Experimental results

Se2O5 (P21/c, 28 atoms per cell, diffraction) by measurement -> cell volume V 443.8 Å³, or 15.85 Å³ per atom
NiMnSb (C1b half-Heusler, F-43m, 12 atoms per cell) by measurement -> cell volume V 205.7 Å³, or 17.14 Å³ per atom
NiCr2O4 (H1_1 (spinel type), Fd-3m, Z = 8, diffraction) by measurement -> cell volume V 575.9 Å³, or 10.28 Å³ per atom
Pd2MnSn (L2_1, Fm-3m, 16 atoms per cell) by measurement -> cell volume V 260.1 Å³, or 16.25 Å³ per atom
Co2NbSn (cubic Heusler, Fm-3m, 16 atoms per cell) by measurement -> cell volume V 232.8 Å³, or 14.55 Å³ per atom
Se (gray hexagonal, P3121, 3 atoms per cell) by measurement -> cell volume V 81.78 Å³, or 27.26 Å³ per atom
La5V3Se6O7 (Pmmn, 42 atoms per cell, single crystal, single-crystal X-ray diffraction) by measurement -> cell volume V 744 Å³, or 17.71 Å³ per atom
V2FeO4 (cubic, Fd-3m, Z = 8) by measurement -> cell volume V 610.9 Å³, or 10.91 Å³ per atom
NdNbO4 (C2/c, 24 atoms per cell, diffraction) by measurement -> cell volume V 315.4 Å³, or 13.14 Å³ per atom
SrMnO3 (Pm-3m, Z = 1, room-temperature powder XRD) by measurement -> cell volume V 55.13 Å³, or 11.03 Å³ per atom
YbClO (R-3m, hexagonal axes, 18 atoms per cell, powder X-ray diffraction) by measurement -> cell volume V 333.5 Å³, or 18.53 Å³ per atom
LiH2C2O3 (C2, 64 atoms per cell, 120 K, diffraction) by measurement -> cell volume V 586.8 Å³, or 9.17 Å³ per atom
Nd (P63/mmc, 4 atoms per cell, 293 K) by measurement -> cell volume V 136.9 Å³, or 34.22 Å³ per atom
K2Ni3S4 (Fddd, Z = 8, single crystal, single-crystal diffraction) by measurement -> cell volume V 1497 Å³, or 20.80 Å³ per atom
(NH4)2PtBr6 (K2PtCl6 type, cubic, Fm-3m, Z = 4, X-ray powder diffraction) by measurement -> cell volume V 1115 Å³, or 16.40 Å³ per atom
La2O3 (hexagonal, P-3m1, 5 atoms per cell) by measurement -> cell volume V 82.49 Å³, or 16.50 Å³ per atom